| Formula | Symmetry | Case | Theory | Volume per atom [Å³ per atom] | lab value |
|---|---|---|---|---|---|
| Al3Mg3O2SSb3 | No. 8 | - | HSE06 | 22.2 | - |
| Al7PSb6 | No. 119 | - | HSE06 | 27.9 | - |
| CaGeZn | No. 129 | - | r²SCAN | 21.0 | - |
| Ba2CaO6Se | No. 225 | - | r²SCAN | 13.8 | - |
| Si7As5 | P2/m | - | r²SCAN | 23.9 | - |
| BClCu2Se3Zn | No. 31 | - | HSE06 | 20.4 | - |
| B10BePa2 | No. 55 | - | r²SCAN | 9.4 | - |
| Ca2CuP3Zn2 | No. 194 | - | r2SCAN+rVV10 | 18.5 | volume 19.04 Å³/atom (diffraction) |
| Sr3Pd4In4 | I-43m | - | r²SCAN | 25.5 | - |
| ordered K0.75Li0.25Si | No. 62 | - | r²SCAN | 28.5 | - |
| AuBi3Ga | No. 46 | - | r2SCAN+rVV10 | 27.9 | - |
| Ba6Hf5O18Pt | No. 166 | - | r²SCAN | 14.9 | - |
| MgSc2Se4 | No. 63 | - | r²SCAN | 22.6 | - |
| IrMg3Si2Y3 | No. 189 | - | PBEsol | 20.7 | - |
| ordered In0.6Al0.4P0.4Sb0.6 | No. 160 | [1-100] axis strained uniaxially by -1.2% | SOGGA | 28.2 | - |
| HfI2Se2 | No. 2 | - | PET-OMat-S+D3(BJ) (machine-learned potential) | 30.6 | - |